Calculated properties

Q: What does r2SCAN meta-GGA give for Zr<sub>2</sub>ON<sub>2</sub> [P1, no. 1]?
A: The shear modulus is 99.6 GPa, the Young's modulus is 258 GPa, the Poisson ratio is 0.30, the density is 5.76 g/cm³, the hydrostatic bulk modulus is 212 GPa and the universal anisotropy index is 0.03.

Task: estimate the r²SCAN+rVV10 result for CsCdP [I4<sub>1</sub>/acd, no. 142].
Answer: shear modulus 12 GPa and Young's modulus 30 GPa

Task: estimate the r²SCAN+rVV10 result for C6H6OS4 [Cc].
Answer: shear modulus 4.7 GPa, Young's modulus 12.5 GPa, Poisson ratio 0.32, density 1.73 g/cm³, hydrostatic bulk modulus 11.4 GPa and universal anisotropy index 2.4

Task: estimate the r2SCAN meta-GGA result for Bi2MgO6 [P42/mnm].
Answer: shear modulus 70 GPa and Young's modulus 181 GPa

Task: estimate the r2SCAN meta-GGA result for Ba<sub>2</sub>IrSiO<sub>6</sub> [Fm-3m, no. 225].
Answer: shear modulus 102 GPa and Young's modulus 261 GPa

Task: estimate the r²SCAN+rVV10 result for Hg<sub>2</sub>Ge<sub>2</sub>As<sub>3</sub>P [C2, no. 5].
Answer: shear modulus 32.7 GPa, Young's modulus 84.4 GPa, Poisson ratio 0.29, density 6.86 g/cm³, hydrostatic bulk modulus 66.8 GPa and universal anisotropy index 0.70

Q: What does r2SCAN meta-GGA give for BaC<sub>2</sub>O<sub>4</sub> (barium ethanedioate) [P-1, no. 2]?
A: The shear modulus is 14.4 GPa, the Young's modulus is 38.3 GPa, the Poisson ratio is 0.33, the density is 3.72 g/cm³, the hydrostatic bulk modulus is 20.4 GPa and the universal anisotropy index is 8.5.

Q: What does r²SCAN+rVV10 give for La<sub>3</sub>Y<sub>2</sub>Bi<sub>3</sub> [P6<sub>3</sub>/mcm, no. 193]?
A: The shear modulus is 29 GPa and the Young's modulus is 74 GPa.

Task: estimate the r²SCAN+rVV10 result for NaCN<sub>2</sub>H (monosodium cyanamide) [Pbcm, no. 57].
Answer: shear modulus 18 GPa and Young's modulus 46 GPa

Task: estimate the r2SCAN meta-GGA result for SrAlON [Pca2<sub>1</sub>, no. 29].
Answer: shear modulus 54.8 GPa, Young's modulus 142 GPa, Poisson ratio 0.29, density 4.22 g/cm³, hydrostatic bulk modulus 114 GPa and universal anisotropy index 0.39

Task: estimate the r2SCAN meta-GGA result for Fe<sub>3</sub>Si (triiron silicide) [Fm-3m, no. 225].
Answer: shear modulus 49.5 GPa, Young's modulus 136 GPa, Poisson ratio 0.37, density 7.31 g/cm³, hydrostatic bulk modulus 175 GPa and universal anisotropy index 17
Experiment gives it a shear modulus of 88 GPa (experimental value quoted from Rausch and Kayser), a Young's modulus of 203.07 GPa and a density of 7.191 g/cm³ (single crystal, 293 K).

Task: estimate the r2SCAN meta-GGA result for SrPt<sub>2</sub>GaGe [P4/nmm, no. 129].
Answer: shear modulus 20.5 GPa, Young's modulus 57.9 GPa, Poisson ratio 0.41, density 10.4 g/cm³, hydrostatic bulk modulus 105 GPa and universal anisotropy index 3.9

Task: estimate the r2SCAN meta-GGA result for La<sub>2</sub>MgPt<sub>4</sub>Si<sub>3</sub> [P-4m2, no. 115].
Answer: shear modulus 41.4 GPa, Young's modulus 113 GPa, Poisson ratio 0.36, density 10.3 g/cm³, hydrostatic bulk modulus 136 GPa and universal anisotropy index 1.5

Task: estimate the r2SCAN meta-GGA result for Ba<sub>3</sub>Zn<sub>2</sub>In<sub>2</sub> [C2/m, no. 12].
Answer: shear modulus 11.4 GPa, Young's modulus 29.7 GPa, Poisson ratio 0.30, density 5.19 g/cm³, hydrostatic bulk modulus 23.9 GPa and universal anisotropy index 1.6

Task: estimate the r2SCAN meta-GGA result for Zr<sub>6</sub>PtGa [Pm-3, no. 200].
Answer: shear modulus 45.0 GPa, Young's modulus 120 GPa, Poisson ratio 0.33, density 8.27 g/cm³, hydrostatic bulk modulus 117 GPa and universal anisotropy index 0.45

Q: What does r2SCAN meta-GGA give for ZrPtSi [Pnma, no. 62]?
A: The shear modulus is 109 GPa, the Young's modulus is 275 GPa, the Poisson ratio is 0.27, the density is 10.6 g/cm³, the hydrostatic bulk modulus is 196 GPa and the universal anisotropy index is 0.11.